{"compound": "MnVO₃-I", "system": "element: V", "method": "PBEsol+U+V (U and V by linear response)", "band gap by PBEsol+U+V [eV]": 2.98}
{"compound": "tetragonal ZnBe₃Se₄", "space_group": "I4̄2m", "system": "temperature: 300, bands: hse06, carriers: holes, doping: 19", "method": "AMSET (r2SCAN's bands fitted to HSE06's, with spin-orbit coupling)", "rate at which polar phonons scatter holes in the pure crystal at 300 K [per ps]": 28.0, "Seebeck coefficient with 10¹⁹ holes per cm³ at 300 K by AMSET [μV/K]": 274}
{"compound": "L12 ScPd₃", "method": "PBEsol", "density [g/cm³]": 9.867, "mean distance to the nearest neighbour [Å]": 2.788, "lattice constant a [Å]": 3.943, "mean distance from the Sc site to its 12 nearest neighbours [Å]": 2.788, "lab value": "a = 3.982 Å (diffraction)"}
{"compound": "monoclinic Rb₃CuTiS₄", "space_group": "C2", "system": "temperature: 300", "method": "Boltzmann equation in r2SCAN", "mean lattice thermal conductivity at 300 K by the Boltzmann equation in r2SCAN [W/(m K)]": 0.49}
{"compound": "rhombohedral Tl₅Se₃", "space_group": "R3̄m", "method": "PBEsol", "density [g/cm³]": 8.94, "states at Fermi level [per eV per atom]": 0.30, "lab value": "Tl5Se3 (Cr5B3 type, P4/n): density = 9.26 g/cm³ (diffraction)"}
{"compound": "trigonal SrSn₄Ta₄O₁₅", "space_group": "P3̄m1", "system": "gap: G0W0, wavelength: 285, thickness: 500", "method": "r²SCAN", "computed Kane energy of the transition across the least direct gap [eV]": 0.01}
{"compound": "rhombohedral perovskite LaAlO₃", "system": "external pressure of 12 GPa", "method": "PET-OMAD-S (machine-learned potential)", "volume [Å³/atom]": 10, "lab value": "LaAlO3 (R-3c) at ambient pressure: volume = 10.85 Å³/atom (diffraction)"}
{"compound": "cubic BaPb₃", "space_group": "Pm3̄m", "method": "r²SCAN", "density [g/cm³]": 9.45, "cohesive energy [eV/atom]": 3.09, "states at Fermi level [per eV per atom]": 0.22, "lab value": "BaPb3 (Mg3In type, R-3m): density = 9.62 g/cm³ (single crystal, X-ray density, single-crystal X-ray diffraction)"}